Heat capacity at 300 K: calculated and measured

### wulfenite (PbMoO4)
| source | value | notes |
|---|---|---|
| PBEsol, quasi-harmonic to first order, at constant pressure, with the electrons' part, if any | 121.2 J/(K mol PbMoO4) | calculated |
| PBEsol | 120.7 J/(K mol PbMoO4) | calculated |
| PET-OMAD-S (machine-learned potential) | 121.5 J/(K mol PbMoO4) | calculated |
| measured | 119.7 J/(mol K) | heat capacity, 298.15 K |

### LiI (Fm-3m)
| source | value | notes |
|---|---|---|
| PBEsol | 51.78 J/(K mol LiI) | calculated |
| LDA | 51.18 J/(K mol LiI) | calculated |
| PET-OMAD-S (machine-learned potential) | 50.24 J/(K mol LiI) | calculated |
| measured | 51.04 J/(mol K) | heat capacity, 298 K |
| measured | 51 J/(mol K) | heat capacity, 298 K |
| measured | 50.02 J/(mol K) | heat capacity, 298 K |

### B1 CrN
| source | value | notes |
|---|---|---|
| r2SCAN | 36.4 J/(K mol CrN) | calculated |
| measured | 52.4 J/(mol K) | heat capacity |

### 3C-SiC
| source | value | notes |
|---|---|---|
| PBEsol | 27.3 J/(K mol SiC) | calculated |
| r2SCAN, quasi-harmonic to first order, at constant pressure, with the electrons' part, if any | 26.8 J/(K mol SiC) | calculated |
| r2SCAN | 26.64 J/(K mol SiC) | calculated |
| PBE | 27.58 J/(K mol SiC) | calculated |
| PET-OMAD-S (machine-learned potential) | 27.46 J/(K mol SiC) | calculated |
| measured | 26.86 J/(mol K) | heat capacity, cubic, beta, 298.15 K |
| measured | 27.6 J/(mol K) | heat capacity, β, 298 K, whisker |

### Ta2AlC MAX phase (P63/mmc)
| source | value | notes |
|---|---|---|
| r2SCAN | 82.8 J/(K mol Ta2AlC) | calculated |
| measured | 94 J/(mol K) | heat capacity, ceramic, 298 K |
| measured | 93.6 J/(mol K) | heat capacity, polycrystal, 298 K, experiment |

### CaCl2-type CaBr2 (Pnnm)
| source | value | notes |
|---|---|---|
| PBEsol | 74.1 J/(K mol CaBr2) | calculated |
| measured | 75.04 J/(mol K) | heat capacity, single crystal, 298 K |

### monoclinic Li2TiO3
| source | value | notes |
|---|---|---|
| a learned potential, quasi-harmonic to first order, at constant pressure, on a structure that the potential relaxed and DFT didn't | 115.8 J/(K mol Li2TiO3) | calculated |
| measured | 26.54 cal/(mol K) | heat capacity, 298 K |

### CaAl2O4 (P21/c)
| source | value | notes |
|---|---|---|
| r2SCAN, quasi-harmonic to first order, at constant pressure, with the electrons' part, if any | 121.1 J/(K mol CaAl2O4) | calculated |
| measured | 120.6 J/(mol K) | heat capacity, 298 K |
| measured | 120.8 J/(mol K) | heat capacity, 298.15 K |
| measured | 118 J/(mol K) | heat capacity, powder, 298 K, adiabatic calorimetry |
| measured | 120.5 J/(mol K) | heat capacity, 300 K |

### Zn2SiO4 (R-3)
| source | value | notes |
|---|---|---|
| r2SCAN, quasi-harmonic to first order, at constant pressure, with the electrons' part, if any | 123.2 J/(K mol Zn2SiO4) | calculated |
| first-order quasi-harmonic phonons in HSE06 (with r2SCAN's k-mesh correction) | 123.2 J/(K mol Zn2SiO4) | calculated |
| r2SCAN | 123.2 J/(K mol Zn2SiO4) | calculated |
| measured | 123.3 J/(mol K) | heat capacity, willemite, 298 K |

### Ni3B (Pnma)
| source | value | notes |
|---|---|---|
| PBEsol, quasi-harmonic to first order, at constant pressure, with the electrons' part, if any | 86.8 J/(K mol Ni3B) | calculated |
| a learned potential, quasi-harmonic to first order, at constant pressure, without any electrons' part, on a structure that the potential relaxed and DFT didn't | 85.2 J/(K mol Ni3B) | calculated |
| r2SCAN, quasi-harmonic to first order, at constant pressure, with the electrons' part, if any | 87.2 J/(K mol Ni3B) | calculated |
| measured | 89.6 J/(mol K) | heat capacity, 298 K |

### cotunnite (PbCl2) (Pnma)
| source | value | notes |
|---|---|---|
| r2SCAN | 75.27 J/(K mol PbCl2) | calculated |
| PBEsol | 74.88 J/(K mol PbCl2) | calculated |
| PET-OMAD-S (machine-learned potential) | 74.55 J/(K mol PbCl2) | calculated |
| measured | 77.1 J/(mol K) | heat capacity, C23, 298.15 K |
| measured | 76.9 J/(mol K) | heat capacity, 298.15 K |
| measured | 77.8 J/(mol K) | heat capacity, C23, 298 K |

### hydrophilite (CaCl2)
| source | value | notes |
|---|---|---|
| r2SCAN | 71.91 J/(K mol CaCl2) | calculated |
| PBEsol | 72.57 J/(K mol CaCl2) | calculated |
| measured | 72.59 J/(mol K) | heat capacity |
| measured | 72.63 J/(mol K) | heat capacity, 298 K |
| measured | 74.4 J/(mol K) | heat capacity |